Within r2SCAN+U, CsFeCrO4 in Pna21 is found to have a ΔH_f of -1.91 eV/atom.
SrRu2P2 in I4/mmm was studied in DFT-r2SCAN, where its phonon-limited resistivity at 300 K along the most conductive direction (r2SCAN) equals 22.21 μΩ-cm, its resistivity ratio of the least conductive to the most conductive direction at the r2SCAN level equals 1.13, its r2SCAN electron-phonon resistivity at 77 K in the Ziman approximation equals 3.46 μΩ-cm, its temperature coefficient of the phonon-limited resistivity at 300 K equals 0.38 % per K, its Drude mean free time of electrons at 300 K from the r2SCAN functional equals 14.7 fs and its intraband plasma energy at the r2SCAN level equals 3.80 eV.
the Hf-Nb compound Hf2Nb3 in I4/mmm, No. 139 was studied in DFT-r2SCAN, where its ΔH_f equals 0.10 eV/atom.
Within r2SCAN+rVV10, LiAsF6 (lithium hexafluoroarsenate) in Fm-3m, No. 225 (remark: without LO-TO splitting) is found to have a top zone-centre optical mode of 711 1/cm. Measurements on LiAsF6 (R-3) find a highest zone-centre phonon of 712 cm⁻¹ (powder, infrared absorption).
A two-dimensional (2D) nanosheet of HfPtS2Se2 in Pm, No. 6 (2-layer) was studied in optB88-vdW, where its energy of cleavage equals 0.46 J/m2.
Within DFT-PBE, MgZnO2 in I41/amd is found to have an effective electron mass m_n* in the direction of lowest mass of 0.271 m0, a m*_e along the heaviest axis of 0.272 m0, a m*_DOS,e of 0.266 m0, a CB to CB+1 separation ΔE at the CBM k-point of 3.25 eV, a lowest hole effective mass in any crystal direction of 0.652 m0 and a m*_DOS,h of 5.267 m0.
Within DFT-PBE, Cs2Cr7As6 in C2/m is found to have a ΔH_f of -0.22 eV/atom.
alpha-PbO2-type germanium dioxide was studied in HSEsol, where its calculated minimum direct band gap equals 3.755 eV. Measurements on GeO2 (rutile, P42/mnm) find a band gap of 4.6 eV.
Ni2MnS3 in P63/mcm was studied in DFT-r2SCAN, where its D_calc equals 4.96 g/cc and its cohesive energy (E_coh) equals 4.23 eV/atom.
layered LiCoO2 in R-3m was studied in PW91, where its calculated VBM–CBM gap equals 1.15 eV.
the yttrium carbide YC3 in Cmcm, No. 63 was studied in DFT-r2SCAN, where its magnetization M equals 0.00 μ_B/atom.
the lithium manganese bromide Li3MnBr5 in P1, No. 1 was studied in r2SCAN+U, where its D_calc equals 3.14 g/cc and its energy above the lowest-energy combination of other phases equals 40 meV/atom.
FeSb2 (iron diantimonide) in Pnnm, No. 58 (non-spin-polarized) was studied in DFT-r2SCAN, where its D_calc equals 8.36 g/cc and its cohesive energy (E_coh) equals 3.12 eV/atom. Measurements on FeSb2 (loellingite, Pnnm) find a density of 8.16 g/cm³ (298 K).
Within DFT-PBEsol, KLiZnS2 in I-4m2 is found to have a calculated minimum direct band gap of 2.542 eV.
Within DFT-r2SCAN, Y4Mg3Co2 in P2/m is found to have a D_calc of 4.15 g/cc, a cohesive energy (E_coh) of 3.55 eV/atom and a Fermi-level density of states of 0.73 per eV per atom.
Within DFT (LDA), B2 PdCu in Pm-3m, No. 221 (-1% [110] uniaxial strain) is found to have an average volume per atom of 12.6 Å³/atom. Measurements on unstrained PdCu (Pm-3m) find a volume of 13.34 Å³/atom (diffraction).
Within DFT-r2SCAN, YSi2 in P6/mmm is found to have a D_calc of 4.20 g/cc, an energy above the lowest-energy combination of other phases of 96 meV/atom, a cohesive energy (E_coh) of 5.03 eV/atom and a Fermi-level density of states of 0.61 per eV per atom. In the lab, it shows a density of 4.265 g/cm³ (hexagonal, X-ray).
NiPO4 (nickel(III) phosphate) in C2/c, No. 15 was studied in DFT-r2SCAN, where its D_calc equals 4.28 g/cc, its cohesive energy (E_coh) equals 5.00 eV/atom and its Fermi-level density of states equals 0.085 per eV per atom.
Within DFT-PBEsol, ordered Cd0.5Hg0.5Se0.5Te0.5 in R3m, No. 160 is found to have a C44 of 12.16 GPa, a ν (Hill average) of 0.361, a longitudinal sound velocity v_l (polycrystalline) of 3.072 km s⁻¹, a transverse elastic wave velocity in the polycrystal of 1.433 km s⁻¹ and a θ_D from elastic constants of 152.2 K.
Within DFT-r2SCAN, the La-Pd-Au-Zn compound La3Pd2Au2Zn4 in Immm, No. 71 is found to have an average volume per atom of 21.1 Å³/atom.
Within DFT-PBEsol, GeC (germanium carbide) in R-3m, No. 166 ((0001) in-plane biaxial strain of -2.4%) is found to have an ε_zz (z normal to the (0001) plane) of 0.449 %.
Within DFT (LDA), Rb6TeSe2 in Immm, No. 71 is found to have a K_0 of 17 GPa.
Within DFT-HSE06, YSbO3 in P2_1/c, No. 14 is found to have a calculated E_g^dir of 3.12 eV.
AgMoO2(AsO4) in Pna2_1, No. 33 was studied in r2SCAN with independent particles and HSE06's gap, at 589 nm, where its birefringence at 589 nm (if below the direct band gap) equals 0.232 and its sub-direct-gap refractive index n(589 nm) equals 2.17.